At the r2SCAN level, CrFeB2 [Pmc21, No. 26] shows a net spin moment of 0.9 μ_B/atom. According to r2SCAN, HfMnCoPt [Pmmm] (remark: doubtful: it relaxed to a cell whose proportions differ from the given one's by over 8%) has a net spin moment of 1.3 μ_B/atom. At the r2SCAN level, Fe3Co [P63/mmc, No. 194] shows a net spin moment of 2.5 μ_B/atom. Experiment gives Fe0.75Co0.25 (alloy, Im-3m) a saturation moment per atom of 2.45 μB (magnetization). At the r2SCAN level, CaCu9Ga4 [I4/mcm, No. 140] shows a net spin moment of 0.0 μ_B/atom. At the PBEsol+U level, Nd3SnN [Pm-3m, No. 221] shows a net spin moment of 2.0 μ_B/atom. At the r2SCAN level, NbFe2Ir [P4/mmm, No. 123] shows a net spin moment of 0.0 μ_B/atom. According to r2SCAN, In2CrPuO8 [Cmmm, No. 65] has a net spin moment of 0.3 μ_B/atom. At the r²SCAN+U level, NiAlTaO6 [Pbcn, No. 60] shows a net spin moment of 0.0 μ_B/atom. At the r2SCAN level, Mn3Zn22 [C2/m, No. 12] shows a net spin moment of 0.1 μ_B/atom. At the PBEsol level, Ti5Ag2C3 [R-3m] shows a net spin moment of 0.0 μ_B/atom. At the HSE06 level, KRbU2O6 [Fm-3m, No. 225] (+1% [111] uniaxial strain) shows a net spin moment of 0.2 μ_B/atom. At the r2SCAN level, hafnium carbodiimide [R-3, No. 148] shows a net spin moment of 0.0 μ_B/atom. At the r2SCAN level, NaOsF6 [Fm-3m, No. 225] shows a net spin moment of 0.0 μ_B/atom. According to r2SCAN, YHfNi10 [Pmmm, No. 47] has a net spin moment of 0.3 μ_B/atom. According to r2SCAN, Rb2Gd4Cu4S9 [C2/m, No. 12] has a net spin moment of 0.0 μ_B/atom. At the r2SCAN level, Y2CoZn3 [Cm] shows a net spin moment of 0.0 μ_B/atom. At the PBE+D3 level, CuHg(SeO3)2 [P21/c] (remark: in its own antiferromagnetic order) shows a net spin moment of 0.0 μ_B/atom. At the r2SCAN level, Mg2Zn3Si2O8(O2) [C2221, No. 20] shows a net spin moment of 0.0 μ_B/atom. At the optB88-vdW level, CoAgCu4 [Amm2, No. 38] (superlattice period 1 + 1) shows a net spin moment of 0.2 μ_B/atom. At the r²SCAN+U level, LiCaNp2O8 [Cm, No. 8] shows a net spin moment of 0.1 μ_B/atom. At the HSEsol level, Cs7LiPt4Br8Cl16 [Cmm2, No. 35] shows a net spin moment of 0.0 μ_B/atom. At the HSEsol level, EuZn2P2 [P-3m1, No. 164] shows a net spin moment of 1.4 μ_B/atom. In the lab, it shows a saturation moment per atom of 1.4 μB (trigonal anti-La2O3 (CaAl2Si2) type, single crystal, in a saturating field, magnetisation versus field). According to r2SCAN, La3Y2Ge3 [P63/mcm, No. 193] has a net spin moment of 0.3 μ_B/atom. At the r2SCAN level, HgCd4S5 [I-4m2, No. 119] shows a net spin moment of 0.0 μ_B/atom.